DFT results

Formula & Symmetry & Theory & Remark & Energy of formation [eV per atom] & expt. \\
\hline
AGSe & P4$_2$/m, tetragonal & PBEsol & - & -0.31 & AgGaSe2 (I-42d): formation enthalpy -239.4 kJ/mol (298 K, EMF) \\
tetragonal copper chromite & I4$_1$/amd, tetragonal & HSE06 & - & -1.89 & formation enthalpy -1293.3 kJ/mol, or -1.9149 eV/atom (tetragonal, 298 K) \\
Sb$_3$AlSe$_2$S$_2$Te$_2$ & Cm, monoclinic & r²SCAN+D3(BJ) & - & -0.39 & - \\
Ir$_2$FeV & P4/mmm, tetragonal & r2SCAN & - & -0.40 & - \\
RhHgF$_6$ & R$\bar{3}$, rhombohedral & r2SCAN & - & -1.68 & - \\
ZrCuGeAs & P4/nmm & r2SCAN & - & -0.66 & - \\
PdPtTa$_2$ & Cmmm, orthorhombic & TM & doubtful: it includes the strain energy of another functional's geometry & -0.45 & - \\
HfH$_2$Te$_2$ & C2/m, monoclinic & HSE06+D3(BJ) & doubtful: it includes the strain energy of another functional's geometry & -0.51 & - \\
Ti$_2$HfB$_6$ & P6/mmm, hexagonal & r2SCAN & - & -1.08 & - \\
MgTe2 & Pnnm & r²SCAN+rVV10 & - & -0.67 & - \\
AcLi$_3$As$_2$ & P$\bar{3}$m1, trigonal & r²SCAN+SOC & - & -1.16 & - \\
TlBiSeTe & P$\bar{6}$m2, hexagonal & r2SCAN & - & -0.42 & - \\
RbFr$_2$AsCl$_6$ & Fm$\bar{3}$m, cubic & r²SCAN+rVV10 & - & -1.75 & - \\
MnK$_2$I$_5$ & I4mm, tetragonal & r²SCAN+U+rVV10 & - & -1.06 & - \\
Al$_2$CaBa$_2$As$_4$ & C2/m, monoclinic & PBEsol & - & -0.97 & - \\
CdNdPO & R$\bar{3}$m, rhombohedral & r2SCAN & - & -1.91 & - \\
barium stannate & R$\bar{3}$m, rhombohedral & r2SCAN & - & -2.35 & - \\
Pd$_2$Ba$_3$P$_4$ & C2/m, monoclinic & PBEsol & - & -0.99 & - \\
PtAuGa2 & C2/m & r2SCAN & - & -0.45 & - \\
B2 TaRu & Pm-3m & r2SCAN & - & -0.33 & - \\
1:2 ordered perovskite barium magnesium niobate & - & r²SCANh & - & -3.23 & - \\
V2AuAl & I4/mmm & r2SCAN & - & -0.30 & - \\
silver selenide & Pnma, orthorhombic & r2SCAN & - & -0.12 & Ag2Se (P212121): formation enthalpy -43 kJ/mol (298 K, thermochemical tables) \\
sodium metasilicate & Cmc2$_1$, orthorhombic & SOGGA & - & -2.36 & formation enthalpy -1554.9 kJ/mol (298 K) \\